## (021) SrV2O5 surface (Pmmn, orthorhombic), outermost layer O, subsurface O and V
r²SCAN+U results
atom-projected moment m of the V atoms closest to the surface: 0.01 μ_B

## MgRh3Ir2 (C2/m)
r2SCAN results
reflectivity (450 nm): 70 %
reflectivity (550 nm): 71 %
reflectivity (633 nm): 73 %
reflectivity (650 nm): 73 %

## orthorhombic lithium manganese dioxide
r²SCAN+U results
single-crystal elastic constant C44: 72.0 GPa
single-crystal elastic constant C55: 58.6 GPa
single-crystal elastic constant C66: 78.2 GPa

## Y3ScPd2 (Immm)
r2SCAN results
closest Y–Pd contact distance: 2.76 Å
closest Sc–Pd contact distance: 2.77 Å

## PtCo2PdNi4 (Pmmm, orthorhombic), under uniaxial strain of -1% in the [100] direction
PBEsol+DMFT results
largest long-lived d-shell local moment in the paramagnetic state: 1.498 μ_B
largest instantaneous d-electron local moment: 1.844 μ_B
mass enhancement m*/m: 3.143

## TbMg(110) (Pm-3m)/CaPtO3(110) (Cmcm) interface
r²SCAN+rVV10 with HSE06 band edges results
remark: this method failed a lab check: a barrier's change between two metals on one substrate; 4f levels left out
Schottky barrier height for electrons: 1.93 eV
Schottky barrier height for holes: 1.18 eV

## P6/mmm NbB2(10-11) on F-43m SiC(110)
r²SCAN+rVV10 results
remark: this method failed a lab check: work of separation
ideal work of separation: 3.04 J m⁻²

## Zn3Te2Se (Cc, monoclinic), Se-on-Te antisite defect, under growth conditions most conducive to the defect, on the 4a site at (0.39, 0.25, 0.64)
r²SCAN+rVV10 with HSE06 band edges results
E_form (E_F at midgap): 0.04 eV

## Li7VAs4 (C2/c)
r²SCAN shifted to the HSE06 gap results
refractive index at 589 nm for light polarized along b: 3.77
refractive index at 589 nm at 16° to the c axis: 3.97
index of refraction at 11° to the a-axis for a wavelength of 589 nm: 4.28

## Ca4Mg2As2BiSb (Cm, monoclinic), under uniaxial strain of +0.5% in the [001] direction
PBEsol results
atomic volume: 27.7 Å3/atom

## YMgInS4 (Imma, orthorhombic), In-on-Y antisite defect
DD-RSH-CAM results
charge-state transition level (3+/0) referenced to the VBM: 0.39 eV
charge-state transition level (3+/0) under the CBM: 1.83 eV

## Ni3B2 (P4/mbm, tetragonal), at p = 6 GPa
PBEsol+DMFT results
theoretical bandgap: 0.00 eV

## Li8GeO6 (P63cm, hexagonal)
r2SCAN results
largest phonon frequency in the Brillouin zone: 820 cm^-1
highest LO phonon frequency at Γ: 820 cm^-1
DOS-weighted average phonon frequency ω_av: 428 cm^-1
Debye temperature Θ_D based on the mean phonon frequency ⟨ω⟩: 821 K
largest gap in the phonon spectrum: 0 cm^-1
zero-point vibrational energy (ZPVE): 79.6 meV/atom

## NiGeTaO6 (P42nm)
r2SCAN results
Curie temperature T_C: 29 K
mean-field transition temperature T_MF: 38 K
Weiss temperature θ_W: 38 K
energy span of the magnon dispersion: 37 meV
magnon stiffness: 109 meV Å²
exchange stiffness coefficient: 0.47 pJ/m

## rubidium manganese tribromide (P63cm, hexagonal)
r²SCAN+U+rVV10 results
atomic volume: 30.7 Å3/atom
experiment: RbMnBr3 (P63/mmc): volume = 31.43 Å³/atom (diffraction)

## Ag2ZnSiO4 (Pc, monoclinic), under uniaxial strain of -1% in the [001] direction
SG4 results
atomic volume: 12.8 Å3/atom
experiment: unstrained Ag2ZnSiO4 (Pc): volume = 12.98 Å³/atom (diffraction)

## RuRhTe4 (P21/c)
PBEsol results
compression modulus: 121 GPa

## cinnabar-type cadmium(II) telluride (P3121, trigonal), under uniaxial strain of +1% in the [1-100] direction
Stillinger-Weber (force field) results
strain energy: 0.228 meV/atom
uniaxial stress σ (positive in tension): 0.230 GPa

## TiMo2Se4S2 (P3m1, trigonal)
r²SCAN with spin–orbit coupling results
remark: The undoped crystal's own electrons and holes change the coefficient by 10 μV/K or more up to 10²⁰ per cm³ at 300 K, up to 10²⁰ at 600 K and up to 10²¹ at 900 K, and the second set's often at heavier doping and lower temperature too. Those values, of which some even have their sign reversed, hang on the overlap, and on giving electrons and holes the same relaxation time. r2SCAN can close a real gap. HSE06 gives these bands a gap of 0.05 eV
undoped a-axis Seebeck coefficient at room temperature: -40 μV K⁻¹
undoped a-axis Seebeck coefficient at 600 K: -5 μV K⁻¹
undoped a-axis Seebeck coefficient at 900 K: 26 μV K⁻¹

## MnPt3 (I4/mmm, tetragonal)
r2SCAN results
compression modulus: 219 GPa

## ThPN3 (Cmcm, orthorhombic)
r2SCAN results
distance to the convex hull: 0.0 meV/atom
energy of cohesion: 6.26 eV atom⁻¹
density ρ: 7.29 g/cm3
SOC-corrected formation energy: -1.519 eV atom⁻¹

## AgCuSnTe3 (P21/m)
r²SCAN+rVV10 results
total DOS at the Fermi energy calculated with SOC: 0.47 per eV per atom

## Mg2Pd3Sn2 (R3m), (11-20) surface, 4.5 Å film
HSE06 results
theoretical bandgap: 0.00 eV

## InSiSe3 (C2/m, monoclinic)
HSE06 results
theoretical bandgap: 1.26 eV